Experimental results

composition, source, volume of the conventional unit cell [Å³]
"RbAgO (I4/mmm, 24 atoms per cell, diffraction)", lab-measured, 570
"ZnO (wurtzite, P63mc, 4 atoms per cell, powder, biosynthesised at pH 12, crystallite size about 15 nm, X-ray diffraction)", lab-measured, 48
"YCo2 (Fd-3m, 24 atoms per cell)", lab-measured, 378
"Tl3PdCl5 (Pbca, 72 atoms per cell, diffraction)", lab-measured, 2020
"Co2P2H4PbO10 (P21/m, 38 atoms per cell, 296 K, diffraction)", lab-measured, 381
"Fe2SiO4 (Pnma, 28 atoms per cell, quoted from Fujino et al.)", lab-measured, 307
"BaNaGaS3 (Pnma, Z = 8, 296 K, diffraction)", lab-measured, 1190
"NaAlSiO4 (Pca21, Z = 8, diffraction)", lab-measured, 742